| crystal | space group | system | theory | remark | result | experiment |
|---|---|---|---|---|---|---|
| YMg2Al | P4/mmm | - | r2SCAN | - | unscreened Drude plasma frequency ħω_p 4.84 eV; minimum Drude plasma frequency over polarization directions 4.20 eV; lowest plasmon energy 12.61 eV; solar absorptance αs (opaque) 39 %; luminous transmittance T_lum for a 10 nm thin film 26 %; width of the hyperbolic frequency range 0.00 eV | - |
| RbSmC2O6 | C2/c, no. 15 | - | r2SCAN | - | zz component of the Rb electric-field-gradient tensor in its principal axis system 2.16 ×10²¹ V/m²; EFG asymmetry parameter η at the Rb site 0.58; magnitude of the Rb quadrupole coupling constant 6.98 MHz; highest zero-field quadrupole resonance frequency of the Rb nuclei 3.68 MHz; zz component of the C electric-field-gradient tensor in its principal axis system 2.89 ×10²¹ V/m²; EFG asymmetry parameter η at the C site 0.23 | - |
| α-tetrathiafulvalene (C6H4S4) | - | - | r²SCAN+D3(BJ) | - | a 7.257 Å; unit-cell edge length b 3.894 Å; lattice parameter c 13.67 Å; density ρ 1.789 g cm⁻³; mean nearest-neighbor separation 1.307 Å; lattice parameter β (conventional cell) 100.8 ° | a = 7.352, b = 4.018, c = 13.901 Å (single crystal, 290 K, single-crystal X-ray diffraction, on the paper's own axes) |
| Zn4Pd4La3 | C2/m, no. 12 | - | r2SCAN | - | width of the hyperbolic frequency range 0.00 eV; average imaginary part of the interband relative permittivity (800–2500 nm) 42 | - |
| BiKP2S6 | P21, no. 4 | - | r2SCAN | - | formation enthalpy -0.6 eV/atom | - |
| PtGe2Te2Se2 | C2/m, no. 12 | p-type conduction | r²SCAN + spin-orbit coupling | The undoped crystal's own electrons and holes change the coefficient by 10 μV/K or more up to 10¹⁸ per cm³ at 300 K, up to 10¹⁹ at 600 K and up to 10²⁰ at 900 K, and the second set's often at heavier doping and lower temperature too. Those values, of which some even have their sign reversed, hang on the gap, and on giving electrons and holes the same relaxation time. r2SCAN usually makes a gap too narrow. HSE06 gives these bands a gap of 0.40 eV | Seebeck coefficient at 900 K and a carrier concentration of 1e+18 cm⁻³ -21 uV/K; Seebeck coefficient at 900 K and a carrier concentration of 1e+19 cm⁻³ 13 uV/K; Seebeck coefficient at 900 K and a carrier concentration of 1e+20 cm⁻³ 186 uV/K; Seebeck coefficient at 900 K and a carrier concentration of 1e+21 cm⁻³ 97 uV/K | - |
| glassy 84.4HfO2–15.6Lu2O3 (mol%) | - | - | r2SCAN | a learned potential made the glass | ε(0) 17.571 | - |
| C9H11AlO2S | P-1 | - | r²SCAN+rVV10 | - | rigidity modulus 4.4 GPa; Young's modulus E 11.4 GPa; Poisson ratio 0.30; density ρ 1.41 g cm⁻³; K 9.2 GPa; universal elastic anisotropy index 3.5 | - |
| CaZnF4 | Cmc21 | - | r2SCAN | - | zz component of the Ca electric-field-gradient tensor in its principal axis system 4.02 ×10²¹ V/m²; EFG asymmetry parameter η at the Ca site 0.02; magnitude of the Ca quadrupole coupling constant 3.97 MHz; highest zero-field quadrupole resonance frequency of the Ca nuclei 0.851 MHz; zz component of the Zn electric-field-gradient tensor in its principal axis system 1.97 ×10²¹ V/m²; EFG asymmetry parameter η at the Zn site 0.23 | - |
| ZnCdKCl5 | C2/c, no. 15 | - | r²SCAN+rVV10 | has imaginary modes; without LO-TO splitting | maximum zone-center phonon frequency (no LO-TO splitting) 328 cm⁻¹ | - |
| Mo2CrTe4Se2 | R3m, no. 160 | - | r²SCAN+rVV10 | - | zz component of the Cr electric-field-gradient tensor in its principal axis system -2.44 ×10²¹ V/m²; EFG asymmetry parameter η at the Cr site 0.68; magnitude of the Cr quadrupole coupling constant 8.83 MHz; highest zero-field quadrupole resonance frequency of the Cr nuclei 4.75 MHz | - |
| caesium metaphosphate | P21/c, no. 14 | - | r2SCAN | - | VB1–VB2 splitting 0.00 eV | - |
| Cu2SmSi2 | I4/mmm, no. 139 | - | r2SCAN | - | elastic modulus c11 226 GPa; elastic modulus c12 54.6 GPa; elastic modulus c13 83.4 GPa; elastic modulus c33 211 GPa; elastic modulus c44 96.2 GPa; elastic modulus c66 70.3 GPa | - |
| In3Sc2YSe6 | C2/m, no. 12 | point defect Y_In, Wyckoff position 4h (0, 0.16, 0.5), at the chemical potential limit most favourable to the defect | r²SCAN+rVV10 with HSE06 band edges | further charges may be stable | E_form (EF at midgap) 2.14 eV | - |
| lead(111)–molybdenum ditelluride monolayer interface | - | - | r²SCAN+rVV10 | - | work per unit area to rigidly separate the interface 0.416 J m-2; interlayer distance 3.46 Å; WF of the contact 3.91 eV; vacuum level change (sheet-covered minus bare surface) 0.292 eV | - |
| In5RuCa | P4/mmm, no. 123 | - | r2SCAN | - | plasma frequency 4.32 eV; rms band velocity at the Fermi level 6.18 ×10⁵ m/s; λ × ρ0 18.0 ×10⁻¹⁶ Ω m²; min. plasma freq. 4.30 eV; largest intraband plasma frequency 4.33 eV; electrical resistivity times electron mean free path (ρ·λ) for transport along the best axis 17.3 ×10⁻¹⁶ Ω m² | - |